## Pt₃PdHf₂ (space group No. 99)
DFT (r2SCAN) results
shear modulus: 52.3 GPa
Young's modulus: 144 GPa
Poisson ratio: 0.38
density: 17 g/cm³
hydrostatic bulk modulus: 198 GPa
universal anisotropy index: 4.0

## Zn2TiGeN4 (space group I-4)
DFT (r2SCAN) results
shear modulus: 78 GPa
Young's modulus: 203 GPa

## CuRbSiS₃ (space group No. 12)
r2SCAN+rVV10 results
shear modulus: 6 GPa
Young's modulus: 16 GPa

## In₁₁MgBa (space group No. 12)
DFT (r2SCAN) results
shear modulus: 7.8 GPa
Young's modulus: 21.9 GPa
Poisson ratio: 0.41
density: 6.59 g/cm³
hydrostatic bulk modulus: 38.4 GPa
universal anisotropy index: 1.0

## RbSbB₂O₆ (space group No. 9)
DFT (r2SCAN) results
shear modulus: 38.0 GPa
Young's modulus: 96.1 GPa
Poisson ratio: 0.26
density: 4.21 g/cm³
hydrostatic bulk modulus: 61.9 GPa
universal anisotropy index: 7.3

## GaAuPd₂ (space group No. 123)
DFT (r2SCAN) results
shear modulus: 60.1 GPa
Young's modulus: 161 GPa
Poisson ratio: 0.34
density: 13 g/cm³
hydrostatic bulk modulus: 167 GPa
universal anisotropy index: 0.41

## VO₂(B) (space group No. 12)
DFT (r2SCAN) results
shear modulus: 65 GPa
Young's modulus: 174 GPa

## L12 Ir₃Zr
DFT (r2SCAN) results
shear modulus: 166 GPa
Young's modulus: 417 GPa

## LiTi3Se6 (space group P-3m1)
r2SCAN+rVV10 results
shear modulus: 28.7 GPa
Young's modulus: 69.1 GPa
Poisson ratio: 0.20
density: 5.04 g/cm³
hydrostatic bulk modulus: 36.8 GPa
universal anisotropy index: 1.4

## β-NaFeO2-type MgSiN₂
DFT (r2SCAN) results
shear modulus: 114 GPa
Young's modulus: 284 GPa
Poisson ratio: 0.25
density: 3.15 g/cm³
hydrostatic bulk modulus: 186 GPa
universal anisotropy index: 0.23
expt.: shear modulus 113 GPa (powder), Young's modulus 281 GPa (powder), Poisson's ratio 0.246 (powder), density 3.12 g/cm³ (X-ray density, X-ray powder diffraction), bulk modulus 184 GPa (powder)

## HfMgN₂ (space group No. 166)
DFT (r2SCAN) results
shear modulus: 144 GPa
Young's modulus: 347 GPa

## Ba3CaSe4 (space group Cmmm)
r2SCAN+rVV10 results
shear modulus: 25.3 GPa
Young's modulus: 63.4 GPa
Poisson ratio: 0.25
density: 4.75 g/cm³
hydrostatic bulk modulus: 43.0 GPa
universal anisotropy index: 0.91